Q: What does PET-OMat-S (machine-learned potential) give for orthorhombic Al3As2P [Cmc21] (remark: without LO-TO splitting)?
A: The highest-frequency Γ mode without LO–TO splitting is 415 cm⁻¹.

Q: What does r2SCAN+rVV10 give for monoclinic NiPS3 [C2/m]?
A: The total magnetic moment per atom is 0.00 μ_B/atom.

Q: What does r2SCAN+rVV10 give for orthorhombic BaMnSi [Cmcm]?
A: The total magnetic moment per atom is 0.00 μ_B/atom.

Q: What does DFT-r2SCAN give for tetragonal Nb8W [I4/mmm]?
A: The lightness (L*) is 79, the CIE 1976 a* coordinate is 2, the CIE 1976 b* coordinate is -1 and the CIELAB chroma C* is 2.

Q: What does DFT-r2SCAN give for Ca2Ni4SiP3 [P4mm]?
A: The reflectivity at 450 nm is 42 %, the reflectivity at 550 nm is 35 %, the reflectivity at 633 nm is 38 % and the reflectivity at 650 nm is 38 %.

Q: What does DFT-r2SCAN give for Cu3As [I-43d]?
A: The bulk elastic modulus is 113 GPa.

Task: estimate the DFT-r2SCAN result for monoclinic Cu2FePd6 [C2/m].
Answer: g(EF) 0.47 per eV per atom

Q: What does DFT-r2SCAN give for Ba3CoN3 [P63/m]?
A: The Fermi-level DOS projected onto Ba 5d orbitals (per eV per Ba atom) is 0.065, the Fermi-level DOS projected onto Co 3d orbitals (per eV per Co atom) is 0.26 and the Fermi-level DOS projected onto N 2p orbitals (per eV per N atom) is 0.18.

Q: What does DFT-r2SCAN give for tetragonal Ca2Ge3SiZn4 [P-4m2]?
A: The g(EF) is 0.19 per eV per atom.

Q: What does r2SCAN+rVV10 give for the (0001) surface of OsPt2 [P-3m1]?
A: The work function φ is 5.44 eV.

Task: estimate the DFT-HSE06 result for tetragonal B4O14Sr5Te [P4/mnc].
Answer: calculated smallest direct gap 4.84 eV

Task: estimate the optB88-vdW result for orthorhombic Os2Si3 [Pbcn].
Answer: lattice parameter along the a axis 11.288 angstrom, unit-cell edge length b 9.036 angstrom and lattice parameter c 5.647 angstrom
As measured, Os2Si3 (Pbcn) has a = 11.094, b = 8.927, c = 5.551 Å (diffraction, on the paper's own axes).

Task: estimate the DFT-r2SCAN result for Cr3NiP2 [Pmc21].
Answer: Fermi-level DOS projected onto Cr 3d orbitals (per eV per Cr atom) 0.69, Fermi-level DOS projected onto Ni 3d orbitals (per eV per Ni atom) 0.35 and Fermi-level DOS projected onto P 3p orbitals (per eV per P atom) 0.15

Task: estimate the DFT-PBEsol result for tetragonal Co2EuSi2 [I4/mmm].
Answer: electrical resistivity at 300 K 13.0 μΩ·cm

Q: What does DFT-r2SCAN give for Va_Mn× in tetragonal BaGe2Mn2 [I4/mmm] (Mn-rich conditions)?
A: The energy of formation is 1.60 eV.

Task: estimate the r2SCAN+U result for Li2CoSiO4 [Pna21].
Answer: effective electron mass in the b direction 28 m₀ and a-axis electron effective mass 46 m₀

Task: estimate the DFT-r2SCAN result for double perovskite Ba2NiO6W.
Answer: mean linear thermal expansion coefficient at room temperature within the full quasi-harmonic approximation (r2SCAN) 11.1 ×10⁻⁶ K⁻¹ and fraction of the positive contribution to thermal expansion canceled by modes with negative Grüneisen parameters at room temperature (r2SCAN) 0.00 %

Q: What does DFT-PBEsol give for tetragonal Au2LaPt [I4/mmm]?
A: The frequency of the lowest Γ-point optical mode (negative values denote imaginary frequencies) is 61.50 cm⁻¹.

Task: estimate the DFT-r2SCAN result for tetragonal AgPd6Ta [P4/mmm].
Answer: imaginary dielectric function ε2 (interband only) at 3 eV 18 and imaginary dielectric function ε2 (interband only) at 5 eV 6.3

Task: estimate the r2SCAN+U result for rhombohedral F6IrNi [R-3].
Answer: total magnetic moment per atom 0.38 μ_B/atom

Task: estimate the HSE06 + SOC result for holes in tetragonal Ru2Si3 [P-4c2].
Answer: highest power factor normalised by the relaxation time at room temperature 5.3 ×10¹⁰ W/(m K² s), highest power factor normalised by the relaxation time at 600 K 13 ×10¹⁰ W/(m K² s) and highest power factor normalised by the relaxation time at 900 K 22 ×10¹⁰ W/(m K² s)

Task: estimate the r2SCAN+rVV10 result for Fm-3m Pt(100) on Pnma Ni2Si(101), fit 4.
Answer: ideal work of separation (W_sep) 4.52 J/m², shortest interatomic distance across the interface 2.26 angstrom and work function difference (Pt minus Ni2Si) 0.796 eV

Task: estimate the DFT-PBEsol result for tetragonal Bi3CuHf2 [P-4m2].
Answer: frequency of the lowest Γ-point optical mode (negative values denote imaginary frequencies) 52.12 cm⁻¹

Task: estimate the r2SCAN + SOC result for monoclinic F5Li2Mn [C2/c].
Answer: orbital moment per Mn atom for M ∥ [−0.04 0.01 1] -0.022 Bohr magnetons